Simulation summary

1. ushkovite (MgFe2(PO4)2(OH)2·8H2O): r2SCAN+U bulk modulus 54 GPa
2. monoclinic ordered In0.25Al0.75 (space group C2/m): BEEF-vdW volume 19.3 Å³/atom
3. monoclinic C5H4ClIN4O (space group P21/c): r2SCAN+rVV10 nearest neighbours (H–O) 0.97 Å, nearest neighbours (H–N) 1.04 Å, nearest neighbours (C–H) 1.08 Å, nearest neighbours (C–N) 1.32 Å, nearest neighbours (C–Cl) 1.72 Å, nearest neighbours (C–I) 2.11 Å
4. hexagonal YCo3ZnB (space group P6/mmm): DFT (r2SCAN) unscreened plasma energy of free electrons 3.62 eV, least unscreened plasma energy over polarisations 3.32 eV, lowest plasmon 14.10 eV, plasmonic quality −ε1/ε2 at 633 nm 0.17, sunlight absorbed by an opaque piece 42 %, daylight through a 10 nm film 28 %
5. triclinic LuWO4Cl (space group P-1), for T = 600 K: DFT (r2SCAN) lattice thermal conductivity (a) 1.4 W/(m K), lattice thermal conductivity (b) 1.6 W/(m K), lattice thermal conductivity (c) 1.4 W/(m K)
6. tetragonal MgAuSb (space group I-4c2): DFT (r2SCAN) density 8.59 g/cm³, cohesive energy 2.91 eV/atom, states at Fermi level 0.042 per eV per atom
7. orthorhombic LaCoAl (space group Pbcm): DFT (r2SCAN) electrons per atom (filled shells, Al 3p) 2.2, band centre from the Fermi level (filled shells, Al 3p) -2.68 eV
8. tetragonal LaRuRhAs2 (space group I-4m2), neutral Ru self-interstitial (Ru_i), supercell size: 25 atoms, reference: pure elements: r2SCAN-L (remark: doubtful: it includes the strain energy of another functional's geometry) formation energy 2.04 eV
9. MnFeO3 (space group Cc): r2SCAN+U volume 10.2 Å³/atom
10. β-Ta2H (space group C222): DFT (r2SCAN) electron-phonon coupling constant λ 0.386, electrons' mean free path at 300 K 8.999 nm
11. monoclinic C6H7Cl2N (space group P21/c): r2SCAN+rVV10 nearest neighbours (H–N) 1.06 Å, nearest neighbours (C–H) 1.08 Å, nearest neighbours (C–N) 1.34 Å, nearest neighbours (C–Cl) 1.81 Å, nearest neighbours (H–Cl) 1.92 Å
12. Sr4Pd3Sn (space group Pmm2): DFT (r2SCAN) states at Fermi level with spin-orbit coupling 0.54 per eV per atom
13. Ti6InSn (space group P-6m2): MACE-MPA-0 (machine-learned potential) elastic constant C44 28.63 GPa, Poisson's ratio (Hill average) 0.430, longitudinal speed of sound in a polycrystal 4.798 km/s, transverse speed of sound in a polycrystal 1.679 km/s, elastic Debye temperature 216.8 K
14. tetragonal BeRuSi (space group I4mm): r2SCAN0 calculated smallest direct gap 2.270 eV
15. monoclinic NbWMo (space group C2/m), (001) surface plane, film 9.0 angstroms in thickness: DFT (r2SCAN) calculated band gap 0.00 eV
16. monoclinic Rb2CeScSe4 (space group P2/m): r2SCAN+rVV10 energy above hull 29 meV/atom, cohesive energy 4.54 eV/atom, density 4.64 g/cm³
17. delta-Pd2Al3, +3.38% [0001]/[11-20] shear strain: HSE12 calculated band gap 0.00 eV
18. hexagonal Sc6CoTe2 (space group P-62m): DFT (r2SCAN) volume 21.7 Å³/atom
19. monoclinic Er2Mo2C3 (space group C2/m): DFT (r2SCAN) shear modulus 88.7 GPa, Young's modulus 227 GPa, Poisson ratio 0.28, density 9.22 g/cm³, hydrostatic bulk modulus 171 GPa, universal anisotropy index 0.23
20. cubic ordered Mg0.5Zn0.5Sc (space group Fm-3m): DFT (PBEsol) (remark: doubtful: two programs disagree under PBEsol) resistivity at 300 K 47.6 μΩ cm
21. Lu2O3–Ta2O5 glass (50 mol% Lu2O3, 50 mol% Ta2O5): r2SCAN+rVV10 (remark: a learned potential made the glass) harmonic heat capacity (500 K) 0.318 J/(g K), harmonic heat capacity (600 K) 0.329 J/(g K)
22. hexagonal BaSn3 (space group P63/mmc): PBEsol + spin-orbit coupling superconducting temperature at other mu star (0.10) 1.8 K, superconducting temperature at other mu star (0.16) 0.74 K
23. CaBiInBr6 (space group P-31c): hybrid DFT (HSE06) calculated band gap 3.04 eV
24. tetragonal Sc4Pd5Zn (space group P4/mmm): DFT (r2SCAN) permittivity at 633 nm (ε1) -3.4, permittivity at 633 nm (ε2) 8.2
25. CaV2O4 (space group P-1): r2SCAN+U largest atomic moment 1.49 μB, magnetisation 0.00 T, lead of parallel spins over the best other order -29 meV per magnetic atom [experimental value: CaV2O4 (antiferromagnetic low-temperature phase, P21/c): ordered moment = 1.06 μB (for V, neutron powder diffraction)]
26. orthorhombic Ti2N2O (space group Fmmm): MACE-MPA-0 (machine-learned potential) volume 14.5 Å³/atom
27. Li3GaH6 (space group P21/c): hybrid DFT (HSE06) calculated band gap 3.43 eV
28. monoclinic LaAuOSe (space group P21): hybrid DFT (HSE06) calculated band gap 2.14 eV
29. B20 MnSi (space group P213), double counting: fixed, bands: pbesol, kelvin: 300: PBEsol+DMFT at 300 K with a fixed double counting magnetic ions' share of the states at the poorer edge of the gap by DMFT, taken as 0 if there is no gap or a wide band sets it 0.00 %
30. Ni0.917Ca0.083Nb2O6 (space group Pbcn), random-alloy phase: r2SCAN+U mixing energy 5.8 meV/atom, interaction parameter 0.679 eV per shared site, net spin moment 0.20 μB/atom, density 5.52 g/cm³, volume above Vegard's law 0.2 %
31. orthorhombic C18H10FeN6Ni (space group Pnnm): r2SCAN + spin-orbit coupling valence spin splitting 0.00 meV, valence spin splitting coefficient α 0.00 eV Å, conduction spin splitting 0.00 meV, conduction spin splitting coefficient α 0.00 eV Å
32. monoclinic TlAlF4 (space group C2/c): DFT (r2SCAN) lattice thermal conductivity along a at 300 K by the Boltzmann equation in r2SCAN 0.96 W/(m K), lattice thermal conductivity along b at 300 K by the Boltzmann equation in r2SCAN 3.24 W/(m K), lattice thermal conductivity along c at 300 K by the Boltzmann equation in r2SCAN 3.49 W/(m K), free path beyond which half of the heat is carried at 300 K by the Boltzmann equation in r2SCAN 2.1 nm, mean lattice thermal conductivity with one isotope of each element at 300 K by the Boltzmann equation in r2SCAN 2.44 W/(m K), share of the heat-carrying phonons' scattering that is by four-phonon collisions at 300 K by the Boltzmann equation in r2SCAN 21.1 %